Simulation summary

r²SCAN predicts that Ni6GeSi [P4/mmm] has a real part of the dielectric function at 633 nm of -9.0 and an imaginary part of the dielectric function at 633 nm of 18. HSE06 predicts that cubic perovskite barium stannate has a calculated smallest direct gap of 2.95 eV and a calculated SOC-corrected band gap of 2.51 eV. Measurements on it find a smallest direct gap of 3.1 eV (cubic perovskite, single crystal, optical transmission) and a band gap of 3.1 eV (perovskite).